formula	space group	system	method	remark	result	measured
Zn2Ga4Al	R-3m	-	DFT-r2SCAN	-	400–700 nm absorption cross section per volume of a sphere in water in the small-particle limit 2.5 μm²/μm³; 700–1350 nm absorption cross section per volume of a sphere in water in the small-particle limit 0.63 μm²/μm³	-
NbPt2S3Se3	Cm, No. 8	-	r2SCAN+D3(BJ)	-	lowest optical phonon frequency at Γ (imaginary shown as negative) 66.26 cm⁻¹	-
Hf4SnPbAs6	I-42m, No. 121	biaxial ε∥ = +0.8%, (100) plane	SevenNet-l3i5 (machine-learned potential)	-	lowest optical phonon frequency at Γ (imaginary shown as negative) 27.00 cm⁻¹	-
TiCu2Al	P2/m, No. 10	neutral Ti monovacancy, 36-atom host supercell, chemical potentials taken from the elemental phases	DFT-HSE06	doubtful: it includes the strain energy of another functional's geometry	defect formation energy 0.83 eV	-
Ta6NiRu5	Immm, No. 71	-	DFT-r2SCAN	-	400–700 nm absorption cross section per volume of a sphere in water in the small-particle limit 9.5 μm²/μm³; 700–1350 nm absorption cross section per volume of a sphere in water in the small-particle limit 5.4 μm²/μm³	-
β-Zn2V2O7	C2/m	-	PET-OMat-S (machine-learned potential)	-	mean atomic volume 13.1 Å3/atom	volume 12.71 Å³/atom (diffraction)
ordered Hg0.2Zn0.8Se	I-4, No. 82	light: lamp, lifetime: 1, gap: HSE06, bands: semilocal	HSE06, with r2SCAN's spin-orbit correction	-	computed absorber band gap in the cell 1.73 eV	-
ordered Mg0.5Zn0.5Ir	C2/m, No. 12	193Ir Mössbauer parameters	DFT-r2SCAN	-	isomer shift (IS) at the Ir site relative to Ir metal -0.18 mm/s	-
rock-salt ZrC	Fm-3m	on the r2SCAN structure	HSE06 with spin-orbit coupling	-	computed bandgap 0.00 eV	-
Ca4HfPtO8	P2/m, No. 10	biaxial ε∥ = -3%, (010) plane	DFT-HSE06	-	computed bandgap 2.77 eV	-
Cr5NiIr6	Immm, No. 71	-	DFT-r2SCAN	-	per-atom electron population of the occupied Cr(3d) states 5.0; centroid of the occupied Cr 3d PDOS (EF = 0) -2.12 eV; per-atom electron population of the occupied Ni(3d) states 8.7; centroid of the occupied Ni 3d PDOS (EF = 0) -2.22 eV; per-atom electron population of the occupied Ir(5d) states 7.9; centroid of the occupied Ir 5d PDOS (EF = 0) -3.35 eV	-
MgPdSn	F-43m	-	DFT-r2SCAN	-	modulus of rigidity 31 GPa; elastic modulus (E) 82 GPa	-